trilithium niobate (C2)
functional: PBE0
volume: 9.2 Å³/atom
experiment: Li3NbO4 (C2/m): volume 9.48 Å³/atom (300 K, diffraction)

BePtBr4 (C2/c)
functional: HSE06+D3
theoretical band gap: 2.93 eV

rubidium indium selenide (I4/mcm)
functional: r²SCAN+rVV10
density: 4.97 g/cm³
energy above competing phases: -58 meV/atom
cohesive energy: 3.32 eV/atom

PtIrCl8 (C222), (0 1 0) slab
functional: r²SCAN+rVV10
remark: may be polar
surface energy: 0.45 J/m2

Zr2WRe3 (P63/mmc)
functional: PBE
density: 14.32 g/cm³
energy above competing phases: 1 meV/atom
cohesive energy: 7.69 eV/atom
states at Fermi level: 0.98 per eV per atom

SrSiP2 (I-42d), wavelength: 1550
functional: at 1550 nm, r²SCAN carried to HSE06's gap by Miller's rule
largest phase-matched effective d at 1550 nm: 18.36 pm/V
phase-matched d²/n³ at 1550 nm: 13.50 pm²/V²
powder's d at 1550 nm: 20.07 pm/V
largest d for like polarisations at 1550 nm: 27.42 pm/V

Rb2AgYF6 (I4/m)
functional: r²SCAN
magnetic moment: 0.00 μB/atom

LiGe (I41/amd)
functional: r²SCAN
density: 4.22 g/cm³
energy above competing phases: 47 meV/atom
cohesive energy: 2.98 eV/atom
states at Fermi level: 0.26 per eV per atom
experiment: LiGe (I41/a): density 3.75 g/cm³